At the HISS level, C<sub>4</sub>H<sub>10</sub> (space group P2<sub>1</sub>/c) (at 4 GPa) shows a calculated bandgap of 9.9 eV.
At the r²SCAN level, Pd<sub>2</sub>Pt<sub>9</sub>Ag (space group P4/mmm) shows a μ_Pd of 0.21 μB.
According to r²SCAN, Y2AlB2 (space group Cmmm) has an ω<sub>p</sub> of 3.60 eV, a √⟨v_F²⟩ of 5.00 ×10⁵ m/s, a resistivity–mean free path product (ρλ) of 20.6 ×10⁻¹⁶ Ω m², a smallest principal plasma frequency of 2.94 eV, a Drude plasma energy (maximum over directions) of 4.37 eV and a resistivity–mean free path product along the best axis of 14.3 ×10⁻¹⁶ Ω m².
According to r²SCAN, Gd<sub>3</sub>NbO<sub>7</sub> (space group C222<sub>1</sub>) has a B<sub>0</sub> of 142 GPa.
According to r2SCAN+rVV10, K<sub>2</sub>Na<sub>3</sub>InCl<sub>6</sub> (space group C2/m) has an electron DOS effective mass of 2.1 m_0, an effective density of states in the conduction band at 300 K of 7.6e+19 cm^-3, an energy separation between the two lowest conduction bands of 1.00 eV, a hole mass of 2.0 m_0, a m<sub>h</sub>* (DOS) of 3.3 m_0 and a N<sub>v</sub> at 300 K of 1.5e+20 cm^-3.
According to GW (G₀W₀@r2SCAN), Y<sub>3</sub>InO<sub>6</sub> (space group R-3) has a calculated E<sub>g</sub>^dir of 5.88 eV, a quasiparticle renormalization factor Z at the VBM of 0.78, a spectral weight of the quasiparticle peak at the CBM of 0.84, a calculated band gap with SOC of 5.70 eV and a calculated min. direct gap (incl. SOC) of 5.87 eV. In the lab, Y1.5In0.5O3 (alloy, Ia-3) shows a band gap of 4.7 eV (film, UV-vis transmission).
At the PBEsol+DMFT at 600 K with a fixed double counting level, YNi<sub>2</sub>P<sub>2</sub> (space group I4/mmm) shows a magnetic-ion contribution to the states at the poorer edge of the DMFT gap (0 if there is no gap or a wide band sets it) of 0.00 %.
At the r²SCAN level, ErAgGe (space group P-62m) shows an absorption cross section per unit volume of a small sphere in water from 400 to 700 nm of 11 μm²/μm³ and an absorption cross section per unit volume of a small sphere in water from 700 to 1350 nm of 3.7 μm²/μm³.
According to r²SCAN, MnNiRhZn (space group F-43m) has a wavelength at the reflectance minimum of 410 nm and a reflectivity at the dip of 43 %.
At the r²SCAN level, Co2Rh2Ir3 (space group C2/m) shows a C46 of -32.1 GPa.
According to r2SCAN shifted to the HSE06 gap with spin–orbit coupling, RbPbScBr<sub>6</sub> (space group P-31c) has a long-wavelength limit of the optical refractive index n<sub>∞</sub> of 1.90, a high-frequency relative permittivity of 3.60, a refractive index at 589 nm of 1.97, a long-wavelength birefringence of 0.078, an optical birefringence at 589 nm of 0.101 and an Abbe no. of 16.
At the r²SCAN level, NiCo<sub>3</sub>As<sub>3</sub>S<sub>5</sub> (space group R3) shows a C15 of 1.6 GPa.
At the HSE level, VCu (space group Pmma) (on the lattice of VPt) shows a calculated bandgap of 0.0 eV.
At the r²SCAN level, CaCu5-type LaCu<sub>5</sub> shows a theoretical density of 8.13 g/cc, an E<sub>coh</sub> of 4.04 eV/atom and a DOS at E<sub>F</sub> of 0.625 per eV per atom.
At the r²SCAN level, Zr<sub>2</sub>CoNi (space group P2<sub>1</sub>/m) shows a Zr–Co nearest-neighbor distance of 2.63 Å and a Zr–Ni nearest-neighbor distance of 2.66 Å.
At the r²SCAN level, monoclinic wolframite scandium niobate (-2% uniaxial strain along [001]) (remark: without LO-TO splitting) shows a highest optical phonon frequency at Γ of 823 cm^-1.
At the GGA-PBEsol level, L12 TiRh<sub>3</sub> (+3% uniaxial strain along [001]) shows a lowest zone-centre optic mode frequency (negative when imaginary) of 159.2 cm^-1.
According to r2SCAN+rVV10, La<sub>6</sub>As<sub>5</sub>S (space group C2/m) has a modulus of rigidity (G) of 45.0 GPa, a Young's modulus of elasticity of 112 GPa, a negative ratio of transverse to axial strain of 0.25, a theoretical density of 5.97 g/cc, a bulk modulus of 74.3 GPa and a universal anisotropy index A^U of 0.93.
At the r2SCAN with spin–orbit coupling level, NH<sub>4</sub>N<sub>2</sub>SO<sub>2</sub>F<sub>5</sub> (space group P2<sub>1</sub>/m) shows a r2SCAN gap with SOC of 4.30 eV.
According to r2SCAN shifted to the HSE06 gap, CaTh(BO3)2 (space group R-3) has a long-wavelength limit of the optical refractive index n<sub>∞</sub> of 1.73, a high-frequency relative permittivity of 3.00, a refractive index at 589 nm of 1.75, a long-wavelength birefringence of 0.062, an optical birefringence at 589 nm of 0.065 and an Abbe no. of 62.
At the r2SCAN+rVV10 with HSE06 band edges level, C on N's site in PtN2S2 (space group C2/m) shows a (0/+1) donor level above the valence band of 1.49 eV, a (0/+1) donor level below the conduction band of 1.18 eV, a (-1/0) acceptor level above the valence band of 1.95 eV and a (-1/0) acceptor level below the conduction band of 0.72 eV.
According to BEEF-vdW, ordered In<sub>0.75</sub>Ga<sub>0.25</sub>As (space group I4/mmm) (-0.8% biaxial strain in the (001) plane) has a density of states within about 0.2 eV of the Fermi energy of 0.564 states/eV per atom.
According to r²SCAN, TiTaB<sub>3</sub> (space group Cmcm) has a Bader volume averaged over Ti sites of 8.4 Å3, a Bader volume averaged over Ta sites of 12.8 Å3 and a Bader volume averaged over B sites of 9.0 Å3.
At the r²SCAN level, CdSnGeAsP (space group P1) shows a C11 of 98.7 GPa, a C12 of 47.1 GPa, a C13 of 28.7 GPa, a C22 of 90.5 GPa, a C23 of 40.5 GPa and a C33 of 103 GPa.